Task: estimate the r²SCAN+U result for Ca₂Mn(PO₄)₂·2H₂O (space group P-1, No. 2).
Answer: C44 31.6 GPa, C55 39.3 GPa, C66 52.4 GPa, C14 6.6 GPa, C15 3.3 GPa and C16 -5.7 GPa

Q: What does r²SCAN+rVV10 give for AlBiSe₂ (space group R-3m, No. 166)?
A: The volume-normalised absorption cross-section of a small spherical particle in water over 400–700 nm is 19 μm²/μm³ and the volume-normalised absorption cross-section of a small spherical particle in water over 700–1350 nm is 15 μm²/μm³.

Q: What does r²SCAN + SOC give for electrons in SrTe3O8 (space group P42/m)?
A: The max. power factor/τ (T = 300 K) is 11 ×10¹⁰ W/(m K² s), the max. power factor/τ (T = 600 K) is 33 ×10¹⁰ W/(m K² s) and the max. power factor/τ (T = 900 K) is 54 ×10¹⁰ W/(m K² s).

Q: What does r²SCAN+rVV10 give for Fm-3m TaC(100) on Pnma BaH2(011)?
A: The shortest nearest-neighbor distance across the interface is 1.87 Å and the interface dipole is 1.47 eV.

Q: What does DFT-r2SCAN give for Ga₂Y₅As (space group I4/mcm, No. 140)?
A: The gallium electric field gradient (V_zz) is -5.56 ×10²¹ V/m², the EFG asymmetry parameter η at the Ga site is 0.10, the absolute value of eQV_zz/h at the gallium nucleus is 23.0 MHz, the highest NQR transition frequency for Ga is 11.5 MHz, the arsenic electric field gradient (V_zz) is -5.30 ×10²¹ V/m² and the EFG asymmetry parameter η at the As site is 0.00.

Q: What does DFT-r2SCAN give for Ga₄Zn₂Hf₃ (space group C2/m, No. 12) (remark: metallic, and in good metals electrons carry most of the heat)?
A: The Pugh's ratio B/G is 1.58, the speed of longitudinal sound waves is 4.74 km/s, the v_t is 2.77 km/s, the average sound speed v_avg is 3.08 km/s, the θ_Debye is 358 K and the lower limit of lattice thermal conductivity is 0.88 W/mK.

Q: What does DFT-r2SCAN give for IrZrMgSc (space group F-43m, No. 216)?
A: The solar absorptivity of the opaque material is 53 %, the visible transmittance T_vis at a film thickness of 10 nm is 35 % and the mean ε2 over 800–2500 nm (interband only, no Drude term) is 28.

Q: What does r²SCAN with HSE06 band edges give for a La interstitial in LaSbO₄ (space group P2₁/c, No. 14) (in the growth that favours it most)?
A: The charge-state +3 formation energy (E_F at the VB maximum) is -4.55 eV and the charge-state +1 formation energy (E_F at the VB maximum) is 2.59 eV.

Q: What does DFT-r2SCAN give for MoCrLaCaO₆ (space group Pc, No. 7)?
A: The Curie point T_c is 315 K, the MFA critical temperature T_c is 432 K, the Weiss temperature θ_W is -356 K, the width of the magnon spectrum is 131 meV, the stiffness constant D in the magnon dispersion E = Dq² is 1240 meV Å² and the exchange stiffness is 4.1 pJ/m.

Task: estimate the DFT-HSE06 result for a neutral O vacancy defect (next to 3 Ga and 1 Mg) in Ga₄ZnMgO₈ (space group R3m, No. 160) (28-atom cell).
Answer: calculated largest E_g near the Fermi energy 2.613 eV and calculated E_gap (HOMO-LUMO) 2.613 eV
In experiments on undoped Ga4ZnMgO8 (alloy, Fd-3m), the band gap is 4.75 eV (optical absorption).

Q: What does DFT-r2SCAN give for tetragonal LiBO₂?
A: The a-axis lattice thermal conductivity at 300 K (r2SCAN, phonon BTE) is 34.55 W/mK, the b-axis κ_l at T = 300 K obtained by solving the BTE with the r²SCAN functional is 34.55 W/mK, the c-axis phonon thermal conductivity κ_ph at T = 300 K (Boltzmann transport equation, r²SCAN meta-GGA) is 37.63 W/mK, the phonon MFP at 50% of cumulative κ_L at 300 K from the Boltzmann transport equation with r2SCAN is 71.1 nm, the r2SCAN-BTE orientationally averaged lattice thermal conductivity at 300 K in the isotopically pure limit is 36.79 W/mK and the four-phonon scattering rate of heat-carrying phonons normalized to their total rate at 300 K (Boltzmann equation, r2SCAN functional) is 4.2 %.

Task: estimate the DFT-r2SCAN result for Ga₂AgNaO₄ (space group I-4, No. 82).
Answer: formation energy relative to the convex hull 49 meV per atom, atomisation energy per atom 4.32 eV/atom and density 5.24 g cm⁻³

Q: What does DFT-r2SCAN give for FeSc₆P₂ (space group Pmc2₁, No. 26)?
A: The iron electric field gradient (V_zz) is 2.07 ×10²¹ V/m² and the EFG asymmetry parameter η at the Fe site is 0.46.

Q: What does r²SCAN+rVV10 give for CuNbO₃(110) deposited on Rb₂S₅(001)?
A: The work of separation is 0.67 J/m^2, the shortest nearest-neighbor distance across the interface is 2.67 Å and the interface dipole is 1.71 eV.

Task: estimate the MACE-MPA-0+D3(BJ) (machine-learned potential) result for GeBiTe3 (space group R-3).
Answer: second-order elastic constant C44 19.36 GPa and polycrystalline Poisson's ratio ν (Hill average) 0.282

Q: What does HISS give for MoNa₂O₂Se₂ (space group C2/c, No. 15) (remark: doubtful: it relaxed to a cell whose proportions differ from the given one's by over 8%)?
A: The calculated energy band gap is 2.64 eV.

Task: estimate the r²SCAN+rVV10 result for MoWSe₂S₂ (space group P3m1, No. 156).
Answer: m*_DOS (electrons) 1.2 mₑ, electron effective density of states (Nc) at 300 K 3.5e+19 cm^-3, energy difference between the first and second conduction bands 0.31 eV, effective mass of holes 1.0 mₑ, m_dh* 0.91 mₑ and effective DOS N_v (T = 300 K) 2.2e+19 cm^-3

Q: What does WC give for CdAgCuSiTe₄ (space group C2, No. 5) (remark: doubtful: it includes the strain energy of another functional's geometry)?
A: The alloy formation enthalpy from the I-42m parent compounds Cu₂CdSiTe₄ and Ag₂CdSiTe₄ is -0.453 meV per atom.

Q: What does N12 give for CaMgTl2Br3Cl3 (space group P1)?
A: The CBM effective mass is 0.50 mₑ.

Task: estimate the r²SCAN+rVV10 result for C₁₂H₁₂AgN₃O₅ (space group P-1, No. 2).
Answer: silver electric field gradient (V_zz) 13.9 ×10²¹ V/m² and EFG asymmetry parameter η at the Ag site 0.30

Task: estimate the r²SCAN+rVV10 result for the In₂GeSe₄(100) surface (space group C2/m, No. 12) (a half-occupied layer of Ge termination above Se).
Answer: surface formation energy 0.28 J/m^2

Q: What does DFT-PBEsol give for CrTiNa₂Se₄ (space group P2/m, No. 10)?
A: The lowest zone-centre optic mode frequency (negative when imaginary) is 70.44 cm-1.

Task: estimate the DFT-r2SCAN result for the IrRu₇O₁₆(011) surface (space group Immm, No. 71) (a half-occupied layer of RuO₂ termination above O, Ru, O, RuO₂, O, Ru, O and IrO₂).
Answer: azimuthally averaged tensile surface stress 0.4 N/m

Q: What does DFT-r2SCAN give for AlV3O9 (space group C2/c)?
A: The strongest infrared line wavenumber is 868 cm-1, the band strength A of the most intense IR absorption is 2796 km/mol, the total IR intensity is 17330 km/mol and the highest polar longitudinal optical phonon frequency is 1067 cm-1.

Task: estimate the r²SCAN+rVV10 with HSE06 band edges result for a Si vacancy defect in MgCu₂SiTe₃S (space group Cm, No. 8) (in the growth that favours it most).
Answer: charge-state +1 formation energy (E_F at the VB maximum) 2.59 eV and charge-state -3 formation energy (E_F at the VB maximum) 5.37 eV

Task: estimate the DFT-r2SCAN result for Ba4RuH10 (space group Cmmm).
Answer: formation energy -0.60 eV/atom

Q: What does r²SCAN+rVV10 give for SnCdGe₂Cl₈ (space group P-1, No. 2)?
A: The conduction-band effective mass at 9° from [1−10] is 0.39 mₑ, the conduction-band effective mass at 14° from [111] is 1.1 mₑ and the conduction-band effective mass at 9° from [11−1] is 1.6 mₑ.

Task: estimate the DFT-r2SCAN result for Ir2CuAl6 (space group P-3m1).
Answer: electrical resistivity at 300 K 14.3 μΩ-cm

Task: estimate the r²SCAN+rVV10 result for TiAl₃(001) deposited on TiC(100).
Answer: work of separation 2.94 J/m^2, shortest nearest-neighbor distance across the interface 2.06 Å and work function of the film minus that of the substrate -0.318 eV

Q: What does r²SCAN+rVV10 give for BiBa₆I₅ (space group C2/m, No. 12)?
A: The Fermi-level DOS projected onto Ba 5d orbitals (per eV per Ba atom) is 0.90, the Fermi-level DOS projected onto Bi 6s orbitals (per eV per Bi atom) is 0.008, the Fermi-level DOS projected onto Bi 6p orbitals (per eV per Bi atom) is 0.099 and the Fermi-level DOS projected onto I 5p orbitals (per eV per I atom) is 0.043.

Q: What does DFT-r2SCAN give for Al₃Ti₁₀Sb₃ (space group Fmm2, No. 42)?
A: The density is 5.47 g cm⁻³, the energy above the lowest-energy combination of other phases is 12 meV per atom, the atomisation energy per atom is 4.58 eV/atom and the DOS at the Fermi level is 0.65 per eV per atom.

Task: estimate the r²SCAN+rVV10 shifted to the HSE06 gap result for C₁₄H₁₂CdN₆O₂S₂ (space group P2₁/c, No. 14).
Answer: static index of refraction (electronic only) 1.83, electronic contribution to the dielectric constant 3.36, optical constant n at 589 nm 1.89, zero-frequency electronic birefringence Δn(0) 0.302, Δn(589 nm) 0.330 and V_d 21